First-principles data

When Au (Fm-3m) is measured, the volume is 16.96 Å³/atom (diffraction).
Task: estimate the DFT (PBEsol) result for Au (Fm-3m).
Answer: volume 17.0 Å^3/atom

Task: estimate the r2SCAN meta-GGA result for Ti2W5Ru (P4/mmm, tetragonal).
Answer: net spin moment 0.00 μB per atom

In the lab, unstrained Cs2PbCl6 (Fm-3m) shows a volume of 31.39 Å³/atom (diffraction).
Task: estimate the DFT (PBEsol) result for Cs2PbCl6 (Fm-3m, cubic) ((001)-plane biaxial strain: -1.2%).
Answer: volume 31.0 Å^3/atom

When Ag0.5Cd0.5 (alloy, Pm-3m) is measured, the formation enthalpy is -7.74 kJ/mol (304 K, liquid tin solution calorimetry).
Q: What does r2SCAN meta-GGA give for AgCd (Pnma, orthorhombic)?
A: The formation energy per atom is -0.06 eV per atom.

Task: estimate the r2SCAN meta-GGA result for Nd3TaO7 (Cmcm).
Answer: formation energy per atom -3.58 eV per atom

Task: estimate the DFT (PBEsol) result for rock-salt YSe (Fm-3m).
Answer: intrinsic resistivity at 300 K 28.3 μΩ·cm

In the lab, unstrained AlH3 (R-3c) shows a density of 1.48 g/cm³. In the lab, unstrained AlH3 (α, R-3c) shows a = 4.449, c = 11.804 Å.
Q: What does DFT (PBEsol) give for α-alane (AlH3) ((0001)-plane biaxial strain: +1.5%)?
A: The unit-cell edge length a is 4.409 Å, the cell length c is 11.72 Å, the mass density is 1.515 g/cm^3, the mean distance to the closest neighbouring atom is 1.727 Å, the smallest first-neighbour distance of aluminum is 1.727 Å and the longest Al–neighbour distance in the first coordination sphere is 1.727 Å.

Q: What does vdW-DF-C09 give for a two-dimensional structure of InSbSe3 (C2/m, monoclinic) (thickness of 2 layers)?
A: The energy of cleavage is 0.44 J/m².

Q: What does PBE+D3(BJ) give for Al2AsPO8 (P222, orthorhombic) ((100)-plane biaxial strain: -0.8%)?
A: The hole effective mass (harmonic mean over directions) is 4.517 m_e, the E_strain is 0.933 meV atom⁻¹ and the mean in-plane stress σ_∥ (positive = tensile) is -0.904 GPa.

Q: What does r²SCAN+rVV10 give for AgCu3S5 (P-6m2, hexagonal)?
A: The net spin moment is 0.00 μB per atom.

Task: estimate the r2SCAN meta-GGA result for NbAl2Ir (P4/mmm, tetragonal).
Answer: volume 15.2 Å^3/atom

Q: What does r2SCAN meta-GGA give for ordered Au2Se0.5S0.5 (P-43m, cubic)?
A: The r2SCAN electronic dielectric constant is 6.68.

Q: What does r2SCAN meta-GGA give for MgNi2C (P4/mmm, tetragonal)?
A: The mass density is 4.86 g/cm^3, the signed distance to the hull of all other phases (positive above) is 261 meV atom⁻¹, the cohesive energy per atom is 4.54 eV per atom and the total DOS at the Fermi energy is 0.42 per eV per atom.

Q: What does r2SCAN meta-GGA give for Mg2PbP2 (P-3m1)?
A: The r2SCAN electronic dielectric constant is 12.91.

Task: estimate the GW (G0W0@PBE) result for ordered Al0.5In0.5CuO2 (P-3m1, trigonal) ((0001)-plane biaxial strain: -2.4%).
Answer: theoretical direct gap E_g,dir 2.509 eV

Q: What does r2SCAN meta-GGA give for Zn4Fe4N7 (F-43m, cubic)?
A: The net spin moment is 0.00 μB per atom.

Q: What does DFT (PBEsol) give for BaCuF4 (Cmc21) (+2% uniaxial strain along [100], other dimensions held)?
A: The mean distance to the closest neighbouring atom is 2.099 Å, the smallest first-neighbour distance of copper is 1.919 Å and the longest Cu–neighbour distance in the first coordination sphere is 2.229 Å.

Experiment gives SrO (Fm-3m) at ambient pressure a volume of 14.99 Å³/atom (diffraction).
Q: What does DFT (PBEsol) give for rock-salt SrO (Fm-3m, cubic) (at 6 GPa)?
A: The volume is 16.0 Å^3/atom.

Task: estimate the r2SCAN meta-GGA result for CuAsF6 (R-3m, rhombohedral).
Answer: mass density 4.06 g/cm^3, signed distance to the hull of all other phases (positive above) 182 meV atom⁻¹ and cohesive energy per atom 3.43 eV per atom

Q: What does r2SCAN meta-GGA give for Lu2ZnS4 (Pnma)?
A: The mass density is 5.68 g/cm^3, the signed distance to the hull of all other phases (positive above) is 12 meV atom⁻¹ and the cohesive energy per atom is 5.06 eV per atom.

Task: estimate the DFT-LDA result for SnSi2Ge3 (I-4m2, tetragonal) ((001)-plane biaxial strain: +1%).
Answer: minimum optical phonon frequency ω_min at the Γ point (imaginary modes negative) 67.36 cm-1

Task: estimate the DD-r²SCANH with spin-orbit coupling result for KAuCl2 (I4/mcm, tetragonal).
Answer: theoretical band gap E_g 4.97 eV

Q: What does r2SCAN meta-GGA give for KRu(SO4)2 (R-3, rhombohedral)?
A: The mass density is 3.52 g/cm^3, the signed distance to the hull of all other phases (positive above) is -27 meV atom⁻¹ and the cohesive energy per atom is 4.48 eV per atom.

Q: What does DFT (PBE) give for Cs2KMoF6 (Fm-3m, cubic)?
A: The net spin moment is 0.00 μB per atom.

Q: What does r2SCAN meta-GGA give for Ba7B16O31 (C2, monoclinic)?
A: The theoretical band gap E_g is 5.25 eV.

Q: What does r2SCAN meta-GGA give for NaMn2O4 (Pnma, orthorhombic)?
A: The net spin moment is 0.00 μB per atom.

Task: estimate the r2SCAN meta-GGA result for Mg2TeO5 (C2/c).
Answer: mass density 4.80 g/cm^3, signed distance to the hull of all other phases (positive above) 10 meV atom⁻¹ and cohesive energy per atom 4.60 eV per atom

Task: estimate the HSE (33% exact exchange) defect calculations result for GaAs:Mg ([Mg] = 10^18.3 cm⁻³, growth temperature 800 °C, anion share 0.94).
Answer: acceptor level E_A 0.0209 eV

Q: What does r²SCAN+rVV10 give for Nb2S (P4/nmm, tetragonal)?
A: The volume is 17.2 Å^3/atom.

Task: estimate the r²SCAN+rVV10 result for Pd2SeS2Cl (C2/m).
Answer: mass density 5.36 g/cm^3, signed distance to the hull of all other phases (positive above) 38 meV atom⁻¹ and cohesive energy per atom 3.59 eV per atom

Measurements on unstrained YS (Fm-3m) find a volume of 20.65 Å³/atom (diffraction).
Q: What does r2SCAN meta-GGA give for rock-salt YS (Fm-3m) (+0.8% biaxial strain in the (001) plane)?
A: The volume is 21.4 Å^3/atom.

Task: estimate the PBE0 result for KBiF6 (R-3, rhombohedral).
Answer: theoretical smallest valence-to-conduction band separation at the same k-point 6.65 eV, mass density 3.00 g/cm^3 and signed distance to the hull of all other phases (positive above) -79 meV atom⁻¹